formula  symmetry  system  measured  method  remark  result
Li3VO4  P-43m  -  -  r2SCAN  -  E_f -2.3 eV atom⁻¹
BiMnO3  R3  -  BiMnO3 (monoclinic distorted perovskite, C2/c): band gap = 0.9 eV (powder, soft X-ray emission and absorption)  PBEsol  not the ground state; doubtful  calculated bandgap energy 0.2 eV
NbPdZn2  Fm-3m  -  -  r2SCAN  -  chroma in the L*a*b* color space 11; CIE L* 77; CIELAB a* -2; CIELAB yellow-blue coordinate b* 11; lowest plasma energy E_p over electric-field directions 2.47 eV; flat-surface absorptance averaged over the solar spectrum 49 %
α-PbO2-type SnO2  Pbcn  temperature: 300  SnO2 (P42/mnm): thermal conductivity = 0.295 W/(cm K), or 29.5 W/(m K) (ceramic, 314.6 K, 98 wt% SnO2, bulk density 6.62 g/cm3)  Boltzmann equation in PET-MAD, on a structure that the potential relaxed and DFT didn't  -  direction-averaged lattice thermal conductivity at room temperature from the phonon BTE with a machine-learning interatomic potential 27.71 W/m-K; κ_L along the highest-κ_L direction (BTE, MLIP, 300 K) 30.95 W/m-K; min. principal κ_L (300 K, BTE, MLIP) 25.03 W/m-K; κ_L anisotropy (max/min) at room temperature from the phonon BTE with an ML potential 1.24; directionally averaged lattice thermal conductivity κ_L of the isotopically pure crystal at room temperature from the phonon BTE with an ML potential 28.81 W/m-K; average fractional linewidth Γ/ω at room temperature from the phonon BTE with an ML potential 0.7 %
MgTaN2  P63/mmc  -  -  r2SCAN  the magnetic order is undecided  total magnetic moment per atom 0.2 μB per atom
InGaPAs  R3m  -  -  HSE06@PBE  -  calculated bandgap energy 0.7 eV
AlBAs2  P-4m2  at a pressure of 4 GPa  -  PBE  -  atomic volume 18 A^3/atom
Sr2PdTiO6  P63/mmc  -  -  r2SCAN  -  total magnetic moment per atom 0.0 μB per atom